{"formula": "Zn(InS2)2 (P-3m1, 14 atoms per cell, structure determination)", "source": "measured", "unit cell volume": "316.8 Å³, or 22.63 Å³ per atom"}
{"formula": "RbScO2 (R-3m, hexagonal axes, 12 atoms per cell, powder, X-ray diffraction)", "source": "measured", "unit cell volume": "175.6 Å³, or 14.64 Å³ per atom"}